At the r²SCAN+rVV10 level, Nb2O2(Se2O5)(SeO3)2 (Pc) shows an average volume per atom of 14.1 Å³/atom.
At the PBEsol level, monoclinic Ca3Cd6BiSb2 (C2/m) shows an average volume per atom of 24.5 Å³/atom.
At the r²SCAN+rVV10 level, monoclinic Ag2InSe3 (Cc) shows an average volume per atom of 26.8 Å³/atom.
At the r²SCAN+rVV10 level, VO(PO4) (P4/n) shows an average volume per atom of 10.9 Å³/atom. Measurements on VO(PO4) (Pnma) find a volume of 11.87 Å³/atom (diffraction).
According to r2SCAN, monoclinic La2NiRh (P21/m) has an average volume per atom of 23.2 Å³/atom.
According to r²SCAN+rVV10, monoclinic Gd(SH)2Br (P21/m) has an average volume per atom of 19.5 Å³/atom.
At the r2SCAN level, orthorhombic Cu2GeSSe2 (Cmc21) (biaxial ε∥ = +2.4%, (010) plane) shows an average volume per atom of 21.0 Å³/atom.
At the HSE06+D3 level, tetragonal ordered Cd0.5Zn0.5PbAs2 (I-4) shows an average volume per atom of 27.0 Å³/atom.